r²SCAN+rVV10 run on LiGaGe2P4 in I-42m, tetragonal finished: bulk modulus = 73 GPa
r²SCAN+U run on α-BaV2(P2O7)2 finished: volume = 12.6 Å³/atom; vs measured: volume = 12.52 Å³/atom (diffraction)
r²SCAN run on 2H-CuInO2 in P63/mmc, hexagonal finished: shear modulus = 39.8 GPa, Young's modulus = 109 GPa, Poisson ratio = 0.37, density = 6.39 g/cm³, hydrostatic bulk modulus = 133 GPa, universal anisotropy index = 2.4
HSE run on GeSb2Se4 in R-3m, -2.25% uniaxial strain along [0001], other dimensions held finished: calculated smallest direct gap = 0.241 eV
r²SCAN run on Sr2PdAl3 in P63/mmc, hexagonal finished: elastic constant (C11) = 92.1 GPa, elastic constant (C12) = 24.0 GPa, elastic constant (C13) = 39.1 GPa, elastic constant (C33) = 124 GPa, elastic constant (C44) = 41.2 GPa
r²SCAN run on V2Pt3 in Immm, orthorhombic, under biaxial strain of +1.5% in the (100) plane finished: volume = 14.7 Å³/atom
r²SCAN+rVV10 with HSE06 band edges run on tetragonal Nb3Si(100)/tetragonal WO3(001) Schottky contact (remark: this method failed a lab check: a barrier's change between two metals on one substrate) finished: electron barrier = -0.88 eV, hole barrier = 2.55 eV
r²SCAN+rVV10 run on Sc2Te3 in P-31c, trigonal finished: bulk modulus = 42 GPa
r²SCAN+rVV10 shifted to the HSE06 gap run on Pd2SnO6 in C2/m, monoclinic finished: refractive index at 589 nm (at 41° from c) = 2.34, refractive index at 589 nm (at 44° from a) = 2.90, refractive index at 589 nm (along b) = 3.00
r²SCAN run on VCo2Ni (10-11) surface in R-3m, rhombohedral, half a plane of Ni termination above 2 Co finished: work function = 4.70 eV
r²SCAN run on Mg2In9Bi in P4/mmm finished: field gradient Vzz (Mg) = 0.09 ×10²¹ V/m², field gradient's asymmetry (Mg) = 0.00, quadrupole coupling size (Mg) = 0.425 MHz, highest NQR line (Mg) = 0.127 MHz, field gradient Vzz (Bi) = 17.6 ×10²¹ V/m², field gradient's asymmetry (Bi) = 0.00
r²SCAN run on TiNi2Al3 in P4/mmm, tetragonal finished: shear modulus = 85.9 GPa, Young's modulus = 217 GPa, Poisson ratio = 0.26, density = 5.18 g/cm³, hydrostatic bulk modulus = 150 GPa
r²SCAN+rVV10 run on a-Ga0.68In0.25Zn0.07O1.47 (remark: a learned potential made the glass; this method failed its lab check; its conductivities tend to be low) finished: Allen-Feldman thermal conductivity (100 K) = 0.455 W/(m K), Allen-Feldman thermal conductivity (150 K) = 0.596 W/(m K), Allen-Feldman thermal conductivity (200 K) = 0.689 W/(m K), Allen-Feldman thermal conductivity (250 K) = 0.754 W/(m K), Allen-Feldman thermal conductivity (400 K) = 0.855 W/(m K), Allen-Feldman thermal conductivity (500 K) = 0.886 W/(m K)
GGA-PBEsol run on Cu3PS4 in P-43m, cubic, same cell size and shape as Cu3PSe4 finished: lowest optical phonon at the zone centre (negative if imaginary) = 61.11 cm⁻¹
r²SCAN+U and HSE06 run on KCoO2 in P4/nmm, tetragonal finished: electronic permittivity = 3.62, ionic permittivity = 4.82, refractive index = 1.90, birefringence = 0.039, reflectance below the gap = 0.097, electronic polarisability = 6.36 Å³ per formula unit
HSE run on orthorhombic perovskite NdScO3 finished: elastic constant C33 = 299 GPa, elastic constant C44 = 90.9 GPa, elastic constant C66 = 109 GPa
r²SCAN+rVV10 run on Th2Se3 in Pnma finished: net spin moment (with spin-orbit coupling) = 0.25 μB per formula unit
r²SCAN with HSE06 band edges run on Pb2ZrTiO6 in R3m, rhombohedral, Cr_Pb defect, position 3a, x/a = 0, y/b = 0, z/c = 0 (remark: further charges may be stable) finished: unpaired electrons (charge +4) = 0.00, unpaired electrons (charge +3) = 1, unpaired electrons (charge +1) = 3, unpaired electrons (charge 0) = 4, unpaired electrons (charge -1) = 3
r²SCAN run on Li2MnPtO6 in C2, monoclinic finished: magnetisation = 0.11 T, spin polarisation at Fermi level = 100 %
r²SCAN+U+rVV10 run on CuAmBr6 in C2/m finished: net magnetic moment = 0.50 μB/atom
r²SCAN+SOC run on C6H5NO7PbS in P-1, triclinic, free holes finished: Seebeck coefficient at 600 K (doping 1e+18 per cm³) = 697 μV/K, Seebeck coefficient at 600 K (doping 1e+19 per cm³) = 499 μV/K, Seebeck coefficient at 600 K (doping 1e+20 per cm³) = 301 μV/K, Seebeck coefficient at 600 K (doping 1e+21 per cm³) = 99 μV/K
PET-OMat-S (machine-learned potential) run on Pd5Au (010) surface in C2/m, monoclinic, 12.4 Å thick film finished: surface energy = 1.52 J/m2
time-dependent r²SCAN run on Ti3CrAl2 in Cmmm, orthorhombic finished: main peak of electron energy loss by TDDFT = 17.4 eV
r²SCAN run on ZrTiS2 in Pmmn, orthorhombic, 2/2 superlattice finished: density = 5.162 g/cm³, mean distance to the nearest neighbour = 2.541 Å, lattice constant a = 3.344 Å, lattice constant b = 6.742 Å, lattice constant c = 11.60 Å, mean distance from Ti to its 6 nearest neighbours = 2.527 Å